Simulation summary

3C-SiC (#216), +2.4% uniaxial deformation along [110]
functional: MS2
harmonic average of the effective mass of holes over crystal directions: 0.499 m_e
E_strain: 8.459 meV/atom
uniaxial tensile stress (negative in compression): 10.89 GPa
experimental value: unstrained SiC (3C, F-43m): hole mass 0.45 m_e

LiRhSe2 (#166)
functional: r2SCAN meta-GGA
magnetic moment per atom: 0.00 μB per atom

MnO (Pbca)
functional: r²SCAN+U
E_f: -1.93 eV/atom
experimental value: MnO (manganosite, Fm-3m): formation enthalpy -92 kcal/mol (298 K)

wurtzite ZnSe (#186)
functional: DFT (PBEsol)
remark: without LO-TO splitting
highest Γ-point phonon frequency: 214 cm-1
experimental value: ZnSe (zincblende, F-43m): highest zone-centre phonon 207 cm⁻¹ (Raman scattering)